First-principles data

terbium gallium garnet (Tb3Ga5O12) by r²SCAN => elastic tensor component C11 293 GPa, elastic tensor component C12 122 GPa, elastic tensor component C44 93.7 GPa [lab value: C44 = 96.7 GPa (single crystal, 1.4 K, ultrasound velocity)]
Ge2TeSe in R3m by r2SCAN and r2SCAN+rVV10 => optical permittivity ε_opt 15.7, phonon contribution to the static permittivity 7.00, refractive index n 3.97, double refraction 0.423, sub-bandgap reflectance 0.357, electronic dipole polarizability 21.3 Å³ per formula unit
Ba4 Ga1 Sb1 in Pnma by r²SCAN => total magnetic moment per atom 0.0 μB/atom
Cd1 Cl6 Cs2 Pd1 in I4/mmm by r2SCAN+rVV10 => Vzz at the Cs nucleus 1.03 ×10²¹ V/m², EFG asymmetry parameter η at the Cs site 0.00, Cs quadrupolar coupling magnitude 0.086 MHz, highest-frequency Cs NQR line 0.018 MHz, Vzz at the Cd nucleus -18.8 ×10²¹ V/m², EFG asymmetry parameter η at the Cd site 0.00
Mn3 N4 Re1 in I222 by r²SCAN => calculated density 7.05 g cm⁻³, formation energy ΔEcp relative to the most competing phases 25 meV atom⁻¹, crystal binding energy relative to isolated atoms 4.98 eV/atom, DOS at EF 0.10 per eV per atom
ordered Mg0.75Hg0.25S in P-43m, Hg vacancy (V_Hg), growth conditions most conducive to defect formation by r2SCAN with HSE06 band edges (remark: further charges may be stable) => E_f(q = +4, EF = E_VBM) 0.98 eV, E_f(q = +3, EF = E_VBM) 0.95 eV, E_f(q = +2, EF = E_VBM) 1.14 eV, E_f(q = 0, EF = E_VBM) 3.25 eV, E_f(q = -1, EF = E_VBM) 3.88 eV, E_f(q = -2, EF = E_VBM) 5.75 eV
Li13 Sn5 in P-3m1 by r²SCAN => elastic tensor component C11 77.8 GPa, elastic tensor component C12 15.4 GPa, elastic tensor component C13 -4.2 GPa, elastic tensor component C33 109 GPa, elastic tensor component C44 21.2 GPa, elastic tensor component C14 -14.2 GPa
Li2 Se3 Sn1 in Cc by Boltzmann equation in the hybrid HSE06 => HSE06 BTE fraction of phonon thermal conductivity arising from intermode tunneling at 300 K 3.00 %, max/min LTC anisotropy at 300 K (DFT-HSE06 + BTE) 1.59, lattice thermal conductivity along the least conductive direction at 300 K (BTE, HSE06) 2.53 W m⁻¹ K⁻¹, HSE06-BTE average phonon linewidth normalized by frequency at 300 K 1.89 %, average lattice thermal conductivity at 300 K (HSE06) 3.06 W m⁻¹ K⁻¹
MgPd4Zn2Sn in P4/mmm by r²SCAN => E_f -0.6 eV/atom
4H-aluminum nitride in P63mc, N-site P (P_N), 2a site, fractional coordinates 0, 0, 0.31, growth limit where the defect forms most readily by r2SCAN with HSE06 band edges => E_f(q = +4, EF = E_VBM) 1.14 eV, E_f(q = +3, EF = E_VBM) 0.89 eV, E_f(q = +2, EF = E_VBM) 1.02 eV, E_f(q = +1, EF = E_VBM) 1.53 eV, E_f(q = 0, EF = E_VBM) 2.71 eV, E_f(q = -1, EF = E_VBM) 8.39 eV
wolframite-type GaTaO4 in P2/c, V on Ta's site by HSE06 (remark: further charges may be stable) => PL band width W(300 K) for hole capture by the -1 state 0.71 eV
SrNi2F6 in P-31m by r2SCAN+U and HSE06 => band center of the strongest IR absorption 368 cm^-1, IIR of the strongest band 1065 km/mol, sum of infrared (IR) band intensities 1807 km/mol, highest longitudinal-optic (LO) polar mode frequency 502 cm^-1